DFT results

Q: What does PBEsol give for YRuSi$_{3}$ (I4mm)?
A: The mean linear thermal expansion coefficient at 300 K (full QHA, PBEsol) is 9.5 ×10⁻⁶ K⁻¹ and the fraction of the positive thermal expansion canceled by negative-Grüneisen modes at 300 K (PBEsol) is 1 %.

Task: estimate the r2SCAN result for SnCl$_{3}$ (R$\bar{3}$).
Answer: density 3.01 g/cm3, formation energy ΔE$_{cp}$ relative to the most competing phases 42 meV per atom and E$_{coh}$ 2.88 eV atom⁻¹

Q: What does PBE+D3(BJ) give for a 2D slab of ordered In$_{0.5}$Ga$_{0.5}$Se (R3m) (3 ML)?
A: The cleavage energy is 0.32 J m⁻².

Q: What does r2SCAN give for fluorite-type cobalt disilicide (Fm$\bar{3}$m) (uniaxially strained by +1% along [110])?
A: The room-temperature resistivity is 9.1 uOhm cm.
When unstrained CoSi2 (Fm-3m) is measured, the resistivity is 15 μΩ cm (single crystal, 298 K, high residual resistivity from defects).

Task: estimate the r2SCAN result for Mo$_{3}$Ag (Pm$\bar{3}$n).
Answer: lowest zone-centre optic mode frequency (negative when imaginary) 101.1 cm^-1

Q: What does PET-OMAD-S (machine-learned potential) give for A15 Ta3Au (Pm-3n)?
A: The cell volume per atom is 17.3 Å^3/atom.
In the lab, Ta3Au (Pm-3n) shows a volume of 17.78 Å³/atom (diffraction).

Q: What does r2SCAN+rVV10 give for AlSnTe (R$\bar{3}$m)?
A: The density is 4.65 g/cm3, the formation energy ΔE$_{cp}$ relative to the most competing phases is 45 meV per atom and the E$_{coh}$ is 3.49 eV atom⁻¹.

Q: What does r2SCAN give for Ba2ZnO2Te (P4/mmm)?
A: The hole effective mass in the heaviest direction is 2.57 m₀, the splitting between the top two valence bands at the VBM is 0.00 eV, the smallest splitting between the lowest and next conduction bands near the conduction band minimum is 2.34 eV and the minimum splitting between the top two valence bands near the VBM is 0.00 eV.

Task: estimate the SevenNet-0 (machine-learned potential) result for rock-salt TiN (Fm-3m) (-1.2% uniaxial strain along [110]).
Answer: lowest zone-centre optic mode frequency (negative when imaginary) 490.1 cm^-1

Q: What does HSE06 give for zinc-blende GaAs (F-43m) (+1.5% biaxial strain in the (001) plane)?
A: The computed E$_{g}$^dir is 1.155 eV.
Experimentally, unstrained GaAs (zincblende, F-43m) has a band gap of 1.4 eV.

Task: estimate the r2SCAN result for K2Ni2(SeO3)3 (R3m).
Answer: formation enthalpy -1.24 eV atom⁻¹

Q: What does r2SCAN+rVV10 give for trigonal RbK₂TbV₂O₈ (P3̄m1)?
A: The cell volume per atom is 16.4 Å^3/atom.
When it is measured, the volume is 17.04 Å³/atom (diffraction).